{"formula": "Bi9La2Sr", "sg": "P4/mmm, No. 123", "xc": "r2SCAN+rVV10", "ε″ (interband, 0.5 eV)": 66, "ε″ (interband, 0.75 eV)": 46, "ε″ (interband, 1 eV)": 39, "ε″ (interband, 1.25 eV)": 39, "ε″ (interband, 1.5 eV)": 32, "ε″ (interband, 2 eV)": 21}
{"formula": "rhombohedral KNbO3", "sg": "R3m", "case": "electrons", "xc": "HSE06 + SOC", "Seebeck coefficient (1e+18 cm⁻³ doping, 300 K) [uV/K]": -577, "Seebeck coefficient (1e+19 cm⁻³ doping, 300 K) [uV/K]": -380, "Seebeck coefficient (1e+20 cm⁻³ doping, 300 K) [uV/K]": -201, "Seebeck coefficient (1e+21 cm⁻³ doping, 300 K) [uV/K]": -85}
{"formula": "Nb3WMo", "sg": "C2/m", "xc": "DFT-r2SCAN", "volume-normalized absorption cross section of a small nanosphere in water (400–700 nm) [μm²/μm³]": 11, "volume-normalized absorption cross section of a small nanosphere in water (700–1350 nm) [μm²/μm³]": 3.9}
{"formula": "Ba2InSr", "sg": "P4mm, No. 99", "xc": "DFT-r2SCAN", "formation energy per atom [eV atom⁻¹]": -0.30}
{"formula": "BrCl3In3", "sg": "Pm-3m, No. 221", "xc": "r2SCAN+rVV10, from the Fermi surface", "⟨ħω_p⟩ [eV]": 3.33}
{"formula": "CaCu3Mg3 (0001) surface", "sg": "P63/m, No. 176", "case": "4.2 Å thin film", "xc": "HSE03", "computed band gap E_g [eV]": 0.00}
{"formula": "FLa3N4Si", "sg": "Pnma, No. 62", "xc": "DFT-r2SCAN", "1D u_rms(La) at 298 K [angstrom]": 0.072, "1D u_rms(Si) at 298 K [angstrom]": 0.060, "1D u_rms(N) at 298 K [angstrom]": 0.087, "1D u_rms(F) at 298 K [angstrom]": 0.112}
{"formula": "PtSnZr", "sg": "F-43m, No. 216", "xc": "HSEsol", "static relative permittivity": 18.4}
{"formula": "Cu3Ti-type Cu3Sn", "xc": "PBEsol + SOC", "bulk resistivity at room temperature [uOhm cm]": 6.1, "observed": "Cu3Sn (phase not stated): resistivity 8.93 μΩ cm (298 K)"}
{"formula": "Au5GaMg", "sg": "P4/mmm, No. 123", "xc": "DFT-r2SCAN", "Au 5d contribution to N(E_F) in states per eV per Au atom": 0.096, "Ga 4s contribution to N(E_F) in states per eV per Ga atom": 0.088, "Ga 4p contribution to N(E_F) in states per eV per Ga atom": 0.54}
{"formula": "H-form O10P4", "xc": "DFT-PBE", "remark": "it relaxed far from the starting structure", "formation energy per atom [eV atom⁻¹]": -1.93, "observed": "formation enthalpy -713.2 kcal/mol (hexagonal (H form), 298 K)"}
{"formula": "BS", "sg": "P-3m1", "xc": "G0W0+BSE", "exciton binding energy (lowest direct state) [eV]": 0.325, "lowest optically allowed excitonic transition energy [eV]": 4.530, "589 nm refractive index with excitonic contributions included": 2.505}
{"formula": "Ca2LiPd3", "sg": "R-3m, No. 166", "xc": "DFT-r2SCAN", "Ca 3d contribution to N(E_F) in states per eV per Ca atom": 0.37, "Pd 4d contribution to N(E_F) in states per eV per Pd atom": 0.15}
{"formula": "Hf2N (120) surface", "sg": "Pnnm, No. 58", "xc": "DFT-r2SCAN", "E_vac − E_F [eV]": 3.93}
{"formula": "rock-salt EuS", "xc": "LAK", "bulk modulus B [GPa]": 55, "observed": "bulk modulus 61.5 GPa (NaCl-type (B1), X-ray diffraction under pressure)"}
{"formula": "PtRu", "sg": "P4/mmm, No. 123", "case": "using the FePt cell parameters", "xc": "AM05", "lowest optical phonon frequency at Γ (imaginary shown as negative) [cm^-1]": 191.3}